{"compound": "MgHg2WN4", "space_group": "I-42m", "method": "PET-MAD-S 1.6 (machine-learned potential)", "volume per atom [A^3/atom]": 15.0}
{"compound": "Cu₂Pd₂Sc", "space_group": "No. 12", "method": "r2SCAN meta-GGA", "volume per atom [A^3/atom]": 14.6}
{"compound": "CoAgS₂", "space_group": "No. 166", "method": "MACE-MPA-0+D3(BJ) (machine-learned potential)", "volume per atom [A^3/atom]": 16.2}
{"compound": "CaFeZrNbO7", "space_group": "C2/c", "method": "r²SCAN+U", "volume per atom [A^3/atom]": 12.0}
{"compound": "SrBi2S4", "space_group": "Cmcm", "method": "r²SCAN+rVV10", "volume per atom [A^3/atom]": 26.0}
{"compound": "Cu7Ag", "space_group": "P-6m2", "system": "-1.5% biaxial strain in the (10-10) plane", "method": "MACE-MPA-0 (machine-learned potential)", "volume per atom [A^3/atom]": 12.7}
{"compound": "IrIn₂O₆", "space_group": "No. 58", "method": "r2SCAN meta-GGA", "volume per atom [A^3/atom]": 13.3}
{"compound": "Li2Cd2PSb", "space_group": "R3m", "method": "SevenNet-0 (machine-learned potential)", "volume per atom [A^3/atom]": 22.3}
{"compound": "NiY₃O₆", "space_group": "No. 55", "method": "r²SCAN+U", "volume per atom [A^3/atom]": 13.7}
{"compound": "VNb₂Se₈S", "space_group": "No. 11", "method": "r²SCAN+rVV10", "volume per atom [A^3/atom]": 21.0}
{"compound": "InZnHfSc", "space_group": "No. 99", "method": "DFT (PBEsol)", "volume per atom [A^3/atom]": 19.3}
{"compound": "AlScN₂", "space_group": "No. 115", "system": "+2% biaxial strain in the (110) plane", "method": "PET-MAD-S 1.6+D3(BJ) (machine-learned potential)", "volume per atom [A^3/atom]": 12.4}
{"compound": "Ba4NiSbO8", "space_group": "Cmmm", "method": "r²SCAN+U", "volume per atom [A^3/atom]": 15.6}
{"compound": "Cu₂As", "space_group": "No. 129", "method": "DFT (PBEsol)", "volume per atom [A^3/atom]": 13.7, "measured": "volume = 14.21 Å³/atom (diffraction)"}
{"compound": "HfZrSe₂Te₂", "space_group": "No. 10", "system": "+1.5% uniaxial strain along [100]", "method": "vdW-DF3-opt1", "volume per atom [A^3/atom]": 27.7}
{"compound": "Bi₂MnPb₃O₉", "space_group": "No. 164", "method": "DFT (PBEsol)", "volume per atom [A^3/atom]": 14.2}
{"compound": "W₂Ta₅", "space_group": "No. 166", "method": "DFT-LDA", "volume per atom [A^3/atom]": 16.7}
{"compound": "eta-carbide-type Ni₂Hf₄O", "method": "r2SCAN meta-GGA", "volume per atom [A^3/atom]": 15.6}
{"compound": "Al₂Sr₃O₆", "space_group": "No. 139", "system": "at 6 GPa", "method": "HSE06 hybrid DFT", "volume per atom [A^3/atom]": 12.3}
{"compound": "TiNaSi₂O₆", "space_group": "No. 15", "method": "r2SCAN meta-GGA", "volume per atom [A^3/atom]": 11.0, "measured": "volume = 10.93 Å³/atom (240 K, diffraction)"}
{"compound": "GaCo₄La₂Ge₃", "space_group": "No. 115", "method": "r2SCAN meta-GGA", "volume per atom [A^3/atom]": 17.3}
{"compound": "SrPdTe", "space_group": "I41md", "method": "N12", "volume per atom [A^3/atom]": 26.4}
{"compound": "Sc2MgRh3", "space_group": "P4/mmm", "method": "r2SCAN meta-GGA", "volume per atom [A^3/atom]": 15.9}
{"compound": "MnF₅", "space_group": "No. 62", "method": "r²SCAN+U+rVV10", "volume per atom [A^3/atom]": 12.9}